First-principles data

Crystal & Symmetry & experimental value & Functional & Remark & Result \\
\hline
Ir2Au3 & I4/mmm & - & r²SCAN & - & density 20.03 g cm⁻³; energy above the convex hull of competing phases 437 meV atom⁻¹; cohesive energy 4.47 eV per atom; DOS at E$_{F}$ 0.69 per eV per atom \\
amorphous Si72Y28 oxynitride with 60% N & - & - & r²SCAN+rVV10 & a learned potential made the glass & density 3.593 g cm⁻³; Young's modulus (Y) 148.538 GPa; mean coordination of the cations 4.606; average distance between bonded atoms 1.955 Å; formation energy per atom -2.050 eV per atom \\
Ca2NF & I41/amd & a = 4.902, c = 10.516 Å (single crystal, single-crystal diffraction) & r²SCAN & - & density 3.074 g cm⁻³; avg. NN distance r$_{NN}$ 2.380 Å; cell parameter a 4.878 Å; unit cell dimension c 10.28 Å; avg. NN distance at the Ca site (5 neighbors) 2.430 Å \\
YGa$_{2}$AlN$_{4}$ & #25 & - & r²SCAN & - & density 5.159 g cm⁻³; avg. NN distance r$_{NN}$ 1.959 Å; cell parameter a 3.293 Å; b-axis length 6.864 Å; unit cell dimension c 4.434 Å; avg. NN distance at the Y site (4 neighbors) 2.224 Å \\
Mg$_{4}$SnO$_{5}$ & #79 & - & r²SCAN+rVV10 & - & density 4.31 g cm⁻³; energy above the convex hull of competing phases 235 meV atom⁻¹; cohesive energy 4.98 eV per atom \\
CuGa3As2Te2 & P-4m2 & - & r²SCAN & - & density 5.64 g cm⁻³; energy above the convex hull of competing phases 16 meV atom⁻¹; cohesive energy 3.22 eV per atom \\
Fe$_{51}$Co$_{25}$B$_{24}$ amorphous alloy (at.%) & - & - & r²SCAN & a learned potential made the glass & density 7.574 g cm⁻³; average coordination number 12.115; average distance between bonded atoms 2.429 Å; formation energy per atom -0.009 eV per atom \\
AuReN$_{2}$ & #166 & - & r²SCAN & - & density 14.39 g cm⁻³; energy above the convex hull of competing phases 280 meV atom⁻¹; cohesive energy 4.90 eV per atom; DOS at E$_{F}$ 0.51 per eV per atom \\
CaLa$_{2}$Rh & #166 & - & r²SCAN & - & density 4.74 g cm⁻³ \\
GaTiO3 & Pbca & - & r²SCAN+U & - & density 4.60 g cm⁻³; energy above the convex hull of competing phases 22 meV atom⁻¹ \\
LaZn$_{2}$Sn$_{2}$ & #139 & - & r²SCAN & - & density 7.05 g cm⁻³ \\
Nb$_{3}$Pd$_{4}$C$_{3}$ & #129 & - & r²SCAN & - & density 9.42 g cm⁻³; energy above the convex hull of competing phases 94 meV atom⁻¹; cohesive energy 6.22 eV per atom; DOS at E$_{F}$ 0.45 per eV per atom \\
TiTaO$_{3}$ & #59 & - & r²SCAN+U & - & density 8.01 g cm⁻³; energy above the convex hull of competing phases 96 meV atom⁻¹ \\
LaAlO$_{3}$ & #140 & LaAlO3 (pseudocubic perovskite, R-3c): density 6.51 g/cm³ (single crystal, 298 K) & r²SCAN & - & density 6.52 g cm⁻³ \\
GdIn2O4 & P63cm & - & r²SCAN & - & density 7.31 g cm⁻³; energy above the convex hull of competing phases 83 meV atom⁻¹; cohesive energy 5.24 eV per atom \\
SrNiAs2 & Cmcm & - & r²SCAN & - & density 6.16 g cm⁻³; energy above the convex hull of competing phases -2 meV atom⁻¹; cohesive energy 3.85 eV per atom; DOS at E$_{F}$ 0.33 per eV per atom \\
KBa$_{7}$Hf$_{4}$Ta$_{4}$O$_{24}$ & #215 & - & r²SCAN & - & density 8.36 g cm⁻³; energy above the convex hull of competing phases 21 meV atom⁻¹; cohesive energy 6.88 eV per atom; DOS at E$_{F}$ 0.20 per eV per atom \\
a-Ge$_{40}$As$_{22}$Se$_{38}$ (at.%) & - & - & r²SCAN+rVV10 & a learned potential made the glass & density 4.81 g cm⁻³ \\
B19 WIr & Pmma & - & r²SCAN & - & density 20.99 g cm⁻³; energy above the convex hull of competing phases -26 meV atom⁻¹; cohesive energy 7.85 eV per atom; DOS at E$_{F}$ 0.59 per eV per atom \\
Pb$_{2}$Hg$_{2}$SeTe$_{3}$ & #115 & - & HSE06 & - & density 6.734 g cm⁻³; avg. NN distance r$_{NN}$ 2.910 Å; cell parameter a 4.688 Å; unit cell dimension c 14.33 Å; avg. NN distance at the Hg site (4 neighbors) 2.791 Å \\
O3-type NaFeO$_{2}$ & - & NaFeO2 (phase not stated): density 4.05 g/cm³ & r²SCAN+U & - & density 4.33 g cm⁻³; energy above the convex hull of competing phases -52 meV atom⁻¹ \\
Co$_{76}$Zr$_{7}$P$_{17}$ amorphous alloy (at.%) & - & - & r²SCAN & a learned potential made the glass & density 8.05 g cm⁻³ \\
Sr2InTaO6 & I4/m & - & r²SCAN & - & density 7.01 g cm⁻³; energy above the convex hull of competing phases 7 meV atom⁻¹; cohesive energy 6.07 eV per atom \\
MnIr$_{2}$ & #8 & - & r²SCAN+rVV10 & - & density 17.51 g cm⁻³; energy above the convex hull of competing phases 50 meV atom⁻¹; cohesive energy 6.44 eV per atom; DOS at E$_{F}$ 0.61 per eV per atom \\
Sb$_{2}$B$_{3}$N$_{3}$Te$_{2}$S & #150 & - & r²SCAN+rVV10 & - & density 4.60 g cm⁻³; energy above the convex hull of competing phases 26 meV atom⁻¹; cohesive energy 5.10 eV per atom \\
ilmenite-type ZnGeO$_{3}$ & #148 & - & r²SCAN+rVV10 & - & density 6.29 g cm⁻³; energy above the convex hull of competing phases 13 meV atom⁻¹; cohesive energy 4.65 eV per atom \\
Y$_{5}$HgTe$_{4}$ & #87 & - & r²SCAN+rVV10 & - & density 6.61 g cm⁻³; energy above the convex hull of competing phases -15 meV atom⁻¹; cohesive energy 4.64 eV per atom; DOS at E$_{F}$ 0.31 per eV per atom \\
HfZrSn$_{2}$Te$_{8}$ & #119 & - & r²SCAN & - & density 6.013 g cm⁻³; avg. NN distance r$_{NN}$ 2.797 Å; cell parameter a 9.504 Å; unit cell dimension c 9.343 Å; avg. NN distance at the Te site (4 neighbors) 2.976 Å \\
LuZr$_{2}$N$_{3}$ & #139 & - & r²SCAN & - & density 8.936 g cm⁻³; avg. NN distance r$_{NN}$ 2.297 Å; cell parameter a 3.270 Å; unit cell dimension c 13.88 Å; avg. NN distance at the Lu site (6 neighbors) 2.318 Å \\
Sn$_{2}$Se$_{2}$S & #36 & - & r²SCAN+rVV10 & elastically unstable & density 5.71 g cm⁻³ \\
W$_{3}$MnB$_{4}$ & #25 & - & r²SCAN & - & density 13.55 g cm⁻³; energy above the convex hull of competing phases 5 meV atom⁻¹; cohesive energy 6.89 eV per atom; DOS at E$_{F}$ 0.30 per eV per atom \\
CaLaCu2Si4 & Amm2 & - & r²SCAN & - & density 4.781 g cm⁻³; avg. NN distance r$_{NN}$ 2.564 Å; cell parameter a 4.016 Å; b-axis length 4.212 Å; unit cell dimension c 17.18 Å; avg. NN distance at the Cu site (5 neighbors) 2.413 Å \\